First-principles data

Within r²SCAN, Ca7Pt2Ag2 (space group Imm2) is found to have an imaginary part of the interband dielectric function at 0.5 eV of 58, an imaginary part of the interband dielectric function at 0.75 eV of 39, an imaginary part of the interband dielectric function at 1 eV of 32, an imaginary part of the interband dielectric function at 1.25 eV of 29, an imaginary part of the interband dielectric function at 1.5 eV of 22 and an imaginary part of the interband dielectric function at 2 eV of 7.3.
Y2(CN2)3 (space group C2/m, #12) was studied in r²SCAN, where its conduction band edge slope dE_c/dT at 300 K with fixed lattice parameters equals -0.10 meV/K, its CBM ZPR (fixed lattice) equals -156 meV and its CB edge energy shift ΔE_c at 300 K excluding lattice expansion equals -165 meV.
Within HSE06, rhombohedral Al4C3 (under biaxial strain of +1.5% in the (11-20) plane, other dimensions fixed) is found to have a computed min. direct gap of 2.864 eV.
a-Ga0.9Be0.1O1.05N0.26 on a GaN substrate was studied in r2SCAN with hybrid band edges (remark: a learned potential made the glass; this method failed a lab check: barrier for electrons), where its conduction-edge offset (Ga0.9Be0.1O1.05N0.26 relative to GaN) equals 0.547 eV.
lutetium yttrium oxide (LuYO3) (space group P63/mmc, #194) was studied in r²SCAN, where its conduction-band Fröhlich electron–phonon coupling constant equals 2.41, its electron polaron stabilization energy equals 138 meV, its conduction-band polaron mass equals 0.71 m₀, its hole Fröhlich coupling constant equals 4.14, its polaron binding energy E_p (holes) equals 248 meV and its average longitudinal optical (LO) phonon energy equals 55 meV.
MgZnGe2O6 (space group R3) was studied in rigid-ion Morse (force field), where its shear modulus (VRH average) equals 89.70 GPa, its Young's modulus (Voigt–Reuss–Hill average) equals 232.4 GPa, its highest zone-center phonon frequency of the computed cell equals 865.0 1/cm, its Hill-averaged Poisson ratio equals 0.295, its polycrystalline longitudinal elastic wave velocity v_l equals 7.433 km/s and its transverse acoustic velocity v_T in polycrystalline form equals 4.005 km/s.
Within MACE-MPA-0 (machine-learned potential), intermetallic PtCoZnGa (space group F-43m, #216) (remark: not the ground state) is found to have a K_0 of 175 GPa.
rubidium calcium cerium selenide (Rb2CaCeSe4) (space group P2/m, #10) was studied in HSE06, where its computed direct gap E_g^dir equals 1.98 eV, its computed band gap including spin-orbit coupling equals 1.63 eV and its computed minimum direct band gap with spin-orbit coupling equals 1.80 eV.
brucite (Mg(OH)2) was studied in r2SCAN+D3, where its rigidity modulus μ of the isotropic aggregate equals 46.2 GPa, its E_iso equals 111 GPa, its aggregate Poisson's ratio equals 0.200, its elastic constant C11 equals 178 GPa, its elastic constant C12 equals 50.1 GPa and its elastic constant C13 equals 16.8 GPa. In experiments on it, the shear modulus is 33.4 GPa (Brillouin elastic constants), the C11 is 156.7 GPa (brucite, trigonal, single crystal, 300 K, Brillouin scattering), the C12 is 44.4 GPa (brucite (CdI2-type, trigonal), single crystal, 300 K, Brillouin spectroscopy) and the C13 is 12 GPa (brucite, trigonal, single crystal, 300 K, Brillouin scattering).
Within r²SCAN, Sn substituting for I (site 2 of 2) in a sheet of LiInI4O12 (1 in 8) is found to have a length of lattice vector a of 4.794 angstrom, a unit-cell parameter b of 6.328 angstrom, a z_max − z_min of the atomic positions of 7.272 angstrom, a ⟨d_NN⟩ (dopant site, 3-fold coordination) of 1.986 angstrom and a relative change in area per atom of -3.828 %.
An isolated sheet of BiIn2SbTe6 (space group Pm, #6) (1 monolayer) was studied in r2SCAN+D3(BJ), where its cleavage energy E_cl equals 0.32 J m-2.
intermetallic MoWFe2Pt4 (space group P4/mmm, #123) ((1+1) SL) was studied in LDA, where its DOS near E_F (about ±0.4 eV) equals 0.749 states/eV per atom, its spin polarization near the Fermi level equals -25.49 %, its shear modulus (VRH average) equals 149.2 GPa, its Young's modulus (Voigt–Reuss–Hill average) equals 380.6 GPa, its elastic constant C11 equals 560.2 GPa and its elastic constant C12 equals 97.44 GPa.
Within r2SCAN+rVV10, rubidium potassium copper arsenide (RbK4CuAs2) (space group P63/mmc, #194) is found to have a computed bandgap energy of 0.63 eV.
Within PET-OMat-S (machine-learned potential), intermetallic Ca2Mg3Pd2 (space group C2/m, #12) is found to have a lowest zone-center optical phonon frequency (negative if imaginary) of 70.95 1/cm.
Within r²SCAN, intermetallic ScPdGa2 (space group Pnma, #62) is found to have a formation energy per atom of -0.78 eV/atom.
An I substitutional on Se (site 1 of 3) in cadmium mercury selenide (CdHg3Se4) (space group Pmn21, #31) (1/16 substitution) was studied in LDA (remark: doubtful: it includes the strain energy of another functional's geometry), where its substitutional energy equals -0.01 eV.